Calculated properties

Q: What does DFT-r2SCAN give for zinc ultraphosphate (space group P-1)?
A: The V/N is 12.4 Å3/atom.
In the lab, ZnP4O11 (P21/c) shows a volume of 12.82 Å³/atom (diffraction).

Task: estimate the DFT-HSE06 result for Pb5Te3SSe (space group Cm).
Answer: min. optical phonon freq. at Γ (imag. as negative) 24.38 1/cm

Q: What does r2SCAN with spin–orbit coupling give for Sn3GeTe4 (space group R3m) (remark: The undoped crystal's own electrons and holes change the coefficient by 10 μV/K or more up to 10¹⁸ per cm³ at 300 K, up to 10¹⁹ at 600 K and up to 10¹⁹ at 900 K, and the second set's often at heavier doping and lower temperature too. Those values hang on the gap, and on giving electrons and holes the same relaxation time. r2SCAN usually makes a gap too narrow. HSE06 gives these bands a gap of 0.17 eV)?
A: The intrinsic a-axis conductivity normalised by the relaxation time τ at 300 K is 0.074 ×10¹⁸ per Ω m s, the intrinsic a-axis conductivity normalised by the relaxation time τ at 600 K is 0.66 ×10¹⁸ per Ω m s, the intrinsic a-axis conductivity normalised by the relaxation time τ at 900 K is 2.6 ×10¹⁸ per Ω m s, the σ$_{c}$/τ (undoped, 300 K) is 0.17 ×10¹⁸ per Ω m s, the σ$_{c}$/τ (undoped, 600 K) is 1.2 ×10¹⁸ per Ω m s and the σ$_{c}$/τ (undoped, 900 K) is 3.3 ×10¹⁸ per Ω m s.

Q: What does DFT-r2SCAN give for Bi2(SO4)3 (space group P21/c)?
A: The formation energy per atom is -1.45 eV per atom.
Experiment gives Bi2(SO4)3 (phase not stated) a formation enthalpy of -2544.3 kJ/mol (298 K).

Q: What does DFT-HSE06 give for FeCoC (space group P2/m) (magnetic configuration: parallel)?
A: The magnetic moment is 0.47 μB/atom.

Q: What does DFT-r2SCAN give for TaNb$_{5}$AsP$_{5}$ (space group Imm2)?
A: The V/N is 16.2 Å3/atom.

Q: What does DFT-HSE06 give for silver oxide (space group Fd-3m)?
A: The magnetic moment is 0.00 μB/atom.

Task: estimate the DFT-r2SCAN result for Ho(SeO$_{3}$)Cl (space group Pnma) (T = 300 K).
Answer: median mean free path of heat-carrying phonons 20 nm, median phonon group velocity (heat-carrying modes) 2.2 km s⁻¹ and median τ of heat-carrying phonons 6.5 ps